Within r2SCAN+SOC, magnesium arsenide (MgAs₂) (space group I4₁22) is found to have a undoped conductivity over relaxation time (600 K) of 3e-05 ×10¹⁸ per Ω m s and a undoped conductivity over relaxation time (900 K) of 0.0026 ×10¹⁸ per Ω m s.
Electrons in BaZr(PO4)2 (space group P-3m1) was studied in HSE06+SOC, where its highest power factor over relaxation time (300 K) equals 4.3 ×10¹⁰ W/(m K² s), its highest power factor over relaxation time (600 K) equals 11 ×10¹⁰ W/(m K² s) and its highest power factor over relaxation time (900 K) equals 17 ×10¹⁰ W/(m K² s).
Within r2SCAN+U, Sr2CoWO6 (space group P-1) is found to have a largest spin moment within a sphere of 2.62 μB. Measurements on Sr2CoWO6 (P21/c) find an ordered moment of 2.35 μB (powder, for Co, 4 K, neutron diffraction).
Within r2SCAN+rVV10, cesium lithium niobium telluride (Cs₂LiNbTe₄) (space group Fddd) is found to have an energy above hull of 25 meV/atom, a cohesive energy of 3.47 eV/atom, a density of 4.48 g/cm³ and a formation energy with spin-orbit coupling of -0.968 eV/atom.
magnesium zinc selenide (MgZnSe₂) (space group P3m1) ([0001] axis strained uniaxially by -2%) was studied in DFT-PBEsol, where its calculated smallest direct gap equals 1.536 eV.
iridium platinum germanide (Ir₃PtGe₄) (space group Pm) was studied in DFT (r2SCAN), where its elastic constant (C46) equals -2.5 GPa.
the Ti-Nb-Ir compound Ti₄Nb₄Ir (space group I4/mmm) was studied in DFT (r2SCAN), where its volume equals 16.9 Å³/atom.
C₁₄H₈Cl₂ (space group P1̄) was studied in r2SCAN+rVV10, where its electrons per atom (filled shells, C 2p) equals 3.0, its electrons per atom (filled shells, H 1s) equals 0.7, its band centre from the valence band top (filled shells, H 1s) equals -6.30 eV, its electrons per atom (filled shells, Cl 3p) equals 5.1 and its band centre from the valence band top (filled shells, Cl 3p) equals -4.05 eV.
An Ir-on-Ge substitution in trigonal GST-147 (1/4 substitution) was studied in r2SCAN+rVV10, where its substitution energy equals 0.83 eV.
cesium bismuth oxide (Cs₃BiO₄) (space group Imm2) was studied in r2SCAN+rVV10, where its volume equals 26.5 Å³/atom.
Within hybrid DFT (HSE06), rubidium manganese scandium selenide (RbMnScSe₃) (space group Cmcm) is found to have a calculated least direct gap of 2.56 eV.
Sb₁₂SiO₂₀ (space group I23) was studied in hybrid DFT (HSE06), where its calculated band gap equals 3.40 eV.